Simulation summary

With PBEsol, we obtain for tetragonal SrTiO3 (I4/m) (+2% equibiaxial strain in (001)) a lattice constant a of 12.46 Å, a lattice constant c of 3.683 Å, a density of 4.266 g/cm³, a mean distance to the nearest neighbour of 1.936 Å, a shortest distance from Ti to its first shell of neighbours of 1.795 Å and a longest distance from Ti to its first shell of neighbours of 1.923 Å. Experiment gives unstrained SrTiO3 (cubic perovskite, Pm-3m) a density of 5.116 g/cm³ (X-ray density). Calculations on tetragonal Ca4ZnO5 (I4) (+0.5% equibiaxial strain in (001)) with HSE06 yield a lattice constant a of 7.444 Å, a lattice constant c of 4.774 Å, a density of 3.838 g/cm³, a mean distance to the nearest neighbour of 2.256 Å, a shortest distance from Zn to its first shell of neighbours of 2.066 Å and a longest distance from Zn to its first shell of neighbours of 2.270 Å. Calculations on half-Heusler ZrCoSb (F-43m) with HSE06 yield a lattice constant a of 6.029 Å. Measurements on ZrCoSb (F-43m) find a = 6.068 Å (MgAgAs type (half-Heusler)). Calculations on tetragonal VMo4Si3 (I4/mcm) with r2SCAN yield a lattice constant a of 9.608 Å, a lattice constant c of 4.813 Å, a density of 7.759 g/cm³, a mean distance to the nearest neighbour of 2.506 Å and a shortest distance between two atoms of 2.406 Å. With r2SCAN, we obtain for orthorhombic Ca3PbH2 (Cmcm) a lattice constant a of 8.886 Å, a lattice constant b of 11.41 Å, a lattice constant c of 5.266 Å, a density of 4.096 g/cm³ and a mean distance to the nearest neighbour of 2.420 Å. In the lab, it shows a = 8.937, b = 11.47, c = 5.255 Å (296 K, diffraction, on the paper's own axes). Calculations on monoclinic Mg2NbPb (C2/m) with r2SCAN yield a lattice constant a of 6.093 Å, a lattice constant b of 6.099 Å, a lattice constant c of 4.384 Å, a density of 7.108 g/cm³, a mean distance to the nearest neighbour of 3.047 Å and a mean distance from Nb to its 12 nearest neighbours of 3.065 Å. Calculations on tetragonal MgTa2O6 (P42/mnm) with r2SCANh yield a lattice constant a of 4.712 Å and a lattice constant c of 9.176 Å. Measurements on it find a = 4.713, c = 9.187 Å (trirutile). Calculations on NbS3-I (P-1) with r2SCAN+rVV10 yield a lattice constant a of 4.995 Å, a lattice constant b of 6.755 Å and a lattice constant c of 9.184 Å. When it is measured, a = 4.963, b = 6.73, c = 9.144 Å (single crystal, single-crystal X-ray diffraction, on the paper's own axes). Calculations on trigonal NiAgCu2Al6 (P3m1) with r2SCAN yield a lattice constant a of 4.148 Å, a lattice constant c of 10.04 Å, a density of 5.053 g/cm³, a mean distance to the nearest neighbour of 2.456 Å and a shortest distance between two atoms of 2.397 Å. With PBEsol, we obtain for rhombohedral LiInSe2 (R-3m) a lattice constant a of 3.895 Å, a lattice constant c of 19.25 Å, a density of 5.508 g/cm³, a mean distance to the nearest neighbour of 2.757 Å and a shortest distance between two atoms of 2.751 Å. In the lab, LiInSe2 (orthorhombic, Pna21) shows a density of 4.47 g/cm³. Calculations on orthorhombic V4Ni (Fmmm) (at a pressure of 12 GPa) with r2SCAN yield a lattice constant a of 3.039 Å, a lattice constant b of 3.878 Å, a lattice constant c of 20.27 Å, a density of 7.299 g/cm³, a mean distance to the nearest neighbour of 2.443 Å and a mean distance from the Ni site to its 8 nearest neighbours of 2.447 Å. With r2SCAN, we obtain for orthorhombic InAu2Sb (Pmmn) a lattice constant a of 4.414 Å, a lattice constant b of 5.576 Å and a lattice constant c of 7.465 Å. With r2SCAN, we obtain for a gallium-for-magnesium substitution (Ga_Mg) (site 2 of 2) in orthorhombic Mg3V2O8 (Cmce) (site fraction 1/6) a lattice constant a of 6.001 Å, a lattice constant b of 11.43 Å, a lattice constant c of 8.285 Å, a mean distance from the doped site to its 6 nearest neighbours of 2.003 Å and a change in volume per atom of -0.658 %. With r2SCAN, we obtain for ZrIr2Au (P4/mmm) a lattice constant a of 4.094 Å, a lattice constant c of 3.869 Å, a density of 17.22 g/cm³, a mean distance to the nearest neighbour of 2.816 Å, a shortest distance from Ir to its first shell of neighbours of 2.816 Å and a longest distance from Ir to its first shell of neighbours of 2.895 Å. Calculations on tetragonal MgZnO2 (P-4m2) with r2SCAN yield a lattice constant a of 3.230 Å, a lattice constant c of 9.076 Å, a density of 4.269 g/cm³, a mean distance to the nearest neighbour of 1.969 Å, a shortest distance from Zn to its first shell of neighbours of 1.977 Å and a longest distance from Zn to its first shell of neighbours of 1.982 Å.